First-principles data

Cu4As in I4/m
functional: r²SCAN
density of states within about 0.2 eV of the Fermi energy: 0.285 states/eV per atom

Au2Ag3 in Immm, (010)-oriented surface, 8.2 Å thin film
functional: PBEsol
remark: doubtful
density of states within about 0.2 eV of the Fermi energy: 0.277 states/eV per atom

face-centered cubic Al, under +2.25% shear between [001] and [110]
functional: mTASK
density of states within about 0.2 eV of the Fermi energy: 0.283 states/eV per atom
Fermi-surface average of vF: 17.14 10⁵ m/s

RhPd in I41/amd
functional: r²SCAN
density of states within about 0.2 eV of the Fermi energy: 1.659 states/eV per atom
Fermi-surface average of vF: 3.062 10⁵ m/s

Mg4IrCu3 in P4/mmm
functional: r2SCAN-L
density of states within about 0.2 eV of the Fermi energy: 0.402 states/eV per atom

MoFeCoSi in F-43m
functional: PBEsol+SOC
density of states within about 0.2 eV of the Fermi energy: 0.798 states/eV per atom
maximum site-projected spin moment: 1.189 μ_B
maximum magnitude of the site-projected orbital moment: 0.043 μ_B

Ba2SrScO6 in Fm-3m
functional: r2SCAN+rVV10
density of states within about 0.2 eV of the Fermi energy: 1.613 states/eV per atom

Cu3Au-type CrPt3
functional: PBEsol
density of states within about 0.2 eV of the Fermi energy: 1.189 states/eV per atom
Fermi-surface average of vF: 2.990 10⁵ m/s
spin polarization near EF: 58.33 %
maximum site-projected spin moment: 2.639 μ_B
lab value: ordered moment 2.88 μB (for Cr, polarized neutron diffraction)

MgLu2N in P63/mmc, constrained to the MgSc2N lattice
functional: PBEsol
density of states within about 0.2 eV of the Fermi energy: 0.882 states/eV per atom

MoWIr4Si2 in P4/mmm
functional: TM
density of states within about 0.2 eV of the Fermi energy: 0.395 states/eV per atom

Y3PdIn2Al3 in P-62m, (10-10)-oriented surface, 12.3 Å thin film
functional: HSE06
density of states within about 0.2 eV of the Fermi energy: 0.481 states/eV per atom

LiCoN in Pmn21
functional: PBEsol
density of states within about 0.2 eV of the Fermi energy: 0.493 states/eV per atom